compound & symmetry & method & result & measured \\
\hline
ZnMgK2F6 & Fm-3m & PBEsol & mean electronic dielectric constant ε_∞ 2.216; mean linear thermal expansivity at 300 K 17.41 ppm/K; Grüneisen constant γ at 300 K 1.430; Cp (300 K) 225.6 J/(mol K); entropy S at T = 298.15 K 271.4 J/(mol K); mean long-wavelength refractive index 1.489 & - \\
rocksalt ZrN & Fm-3m & PBEsol & mean linear thermal expansivity at 300 K 6.099 ppm/K; Grüneisen constant γ at 300 K 1.779; Cp (300 K) 39.92 J/(mol K); entropy S at T = 298.15 K 37.30 J/(mol K) & linear thermal expansion coefficient = 7.2 10⁻⁶/K (B1 (NaCl)), heat capacity = 40.4 J/(mol K) (298 K), standard entropy = 38.9 J/(mol K) (cubic, 298 K) \\